First-principles data

La6IrPd5 (Immm)
functional: r2SCAN meta-GGA
Pd 4d PDOS per atom integrated over occupied states: 9.2
occupied Pd 4d band center relative to the Fermi level: -3.26 eV

fergusonite LaNbO4 (C2/c)
functional: HSE06+D3
calculated E_gap: 5.3 eV
experiment: band gap = 4.35 eV (monoclinic fergusonite, powder, UV-vis diffuse reflectance)

monoclinic Ba4Nb25O40 (P2/m, no. 10)
functional: r2SCAN meta-GGA
average Ba Bader charge: 1.63 e
average Nb Bader charge: 1.78 e
average O Bader charge: -1.28 e

monoclinic Ba2O6TaY (C2/m, no. 12)
functional: HSE06 hybrid DFT
calculated smallest valence-to-conduction band separation at the same k-point: 5.08 eV
calculated E_gap with SO coupling: 5.02 eV
calculated Eg^dir (with SOC): 5.02 eV
experiment: Ba2O6TaY (Fm-3m): band gap = 4.6 eV (powder, diffuse reflectance)

non-crystalline Ge31Se46S23
functional: r²SCAN+rVV10
remark: a learned potential made the glass
average Born effective charge of Ge: 2.44 e
average Born effective charge of S: -1.36 e
average Born effective charge of Se: -0.95 e

tetragonal AlNi2Pt2Ti2Zn (P-4m2, no. 115)
functional: r2SCAN meta-GGA
bare Drude plasma energy: 4.11 eV
position of the lowest plasmon resonance: 15.39 eV
solar absorptance of an opaque sample: 46 %
VLT (10 nm film): 24 %
bandwidth of hyperbolic dispersion: 0.00 eV
average interband ε₂ between 800 and 2500 nm: 29

Cs2SrCdBi2 (P-4m2)
functional: HSE12
elastic Debye temperature θD: 117.7 K

trigonal Se(10-10) covered by rhombohedral Zr3O(0001)
functional: r²SCAN+rVV10
shortest nearest-neighbour distance across the interface: 2.59 Å
interface dipole potential step ΔV: -0.55 eV